Calculated properties

Os (space group P63/mmc) was studied in AM05, where its longitudinal sound velocity equals 6.02 km s⁻¹, its speed of sound (shear) equals 3.55 km s⁻¹ and its Debye temp. equals 489 K. In experiments on it, the longitudinal speed of sound is 5750 m/s (polycrystal, 293 K), the transverse speed of sound is 3340 m/s (hcp) and the Debye temperature is 500 K (hexagonal).

gamma-AlLiO2 was studied in vdW-DF-cx, where its longitudinal sound velocity equals 7.85 km s⁻¹, its speed of sound (shear) equals 4.35 km s⁻¹ and its Debye temp. equals 653 K. In the lab, AlLiO2 (phase not stated) shows a Debye temperature of 676 K (calorimetric, low-temperature heat capacity).

Within revPBE, rock-salt LiCl (space group Fm-3m) is found to have a longitudinal sound velocity of 5.06 km s⁻¹, a speed of sound (shear) of 2.95 km s⁻¹ and a Debye temp. of 367 K. Measurements on it find a longitudinal speed of sound of 5.26 km/s (298 K), a transverse speed of sound of 3.108 km/s (rock salt, 300 K, Hill average of single-crystal constants, ultrasonic pulse) and a Debye temperature of 422 K (calorimetric, low-temperature limit).

MnGa4 (space group Im-3m) was studied in vdW-DF-cx, where its longitudinal sound velocity equals 5.37 km s⁻¹, its speed of sound (shear) equals 3.25 km s⁻¹ and its Debye temp. equals 416 K. Experiment gives it a Debye temperature of 389 K (cubic PtHg4 type, calorimetric, relaxation calorimetry).

PdIn (space group Pm-3m) was studied in DFT-LDA, where its longitudinal sound velocity equals 4.25 km s⁻¹, its speed of sound (shear) equals 1.80 km s⁻¹ and its Debye temp. equals 231 K.

Within optB88-vdW, Gd3Ga5O12 (space group Ia-3d) is found to have a longitudinal sound velocity of 6.17 km s⁻¹, a speed of sound (shear) of 3.37 km s⁻¹ and a Debye temp. of 487 K. Measurements on it find a longitudinal speed of sound of 6.393 km/s (garnet, single crystal, 298 K, Hill average of single-crystal constants, adiabatic, ultrasonic pulse), a transverse speed of sound of 3.528 km/s (garnet, single crystal, 293 K, Hill average of single-crystal constants, adiabatic, ultrasonic pulse) and a Debye temperature of 515 K (garnet, from elastic constants).

Co3CeB2 (space group P6/mmm, no. 191) was studied in revPBE, where its longitudinal sound velocity equals 6.47 km s⁻¹, its speed of sound (shear) equals 3.64 km s⁻¹ and its Debye temp. equals 537 K. In experiments on it, the Debye temperature is 505 K (calorimetric, T^3 term of low-temperature specific heat).

NbFeSb (space group F-43m) was studied in optB88-vdW, where its longitudinal sound velocity equals 5.64 km s⁻¹, its speed of sound (shear) equals 3.03 km s⁻¹ and its Debye temp. equals 384 K. As measured, it has a Debye temperature of 375 K (polycrystal, calorimetric, C/T vs T² fit below 11 K).

Within vdW-DF-cx, 3C-SiC (space group F-43m) is found to have a longitudinal sound velocity of 12.1 km s⁻¹, a speed of sound (shear) of 7.64 km s⁻¹ and a Debye temp. of 1134 K. In the lab, it shows a longitudinal speed of sound of 11.2 km/s (cubic) and a Debye temperature of 1200 K (3C). In the lab, SiC (phase not stated) shows a transverse speed of sound of 7.54 km/s (ceramic, armour-grade tile, density 3.152 g/cm3, ultrasonic).

Fe2BaSe3 (space group Pnma, no. 62) was studied in r2SCAN+D3, where its longitudinal sound velocity equals 3.47 km s⁻¹, its speed of sound (shear) equals 1.90 km s⁻¹ and its Debye temp. equals 215 K. As measured, it has a Debye temperature of 205 K (orthorhombic, double chains of edge-sharing FeSe4 tetrahedra, single crystal, calorimetric, heat capacity).

cubic SrF2 (space group Fm-3m) was studied in vdW-DF3-opt2, where its longitudinal sound velocity equals 5.27 km s⁻¹, its speed of sound (shear) equals 2.84 km s⁻¹ and its Debye temp. equals 373 K. In experiments on it, the longitudinal speed of sound is 5.208 km/s (fluorite, 300 K, Hill average of single-crystal constants, ultrasonic pulse), the transverse speed of sound is 2.92 km/s (fluorite) and the Debye temperature is 380 K (from elastic constants, ultrasonic elastic constants at low temperature).

Within r2SCAN+D3, CsSCN (space group Pnma, no. 62) is found to have a longitudinal sound velocity of 2.71 km s⁻¹, a speed of sound (shear) of 1.35 km s⁻¹ and a Debye temp. of 147 K. When it is measured, the Debye temperature is 132 K (from elastic constants, from room-temperature ultrasonic elastic constants).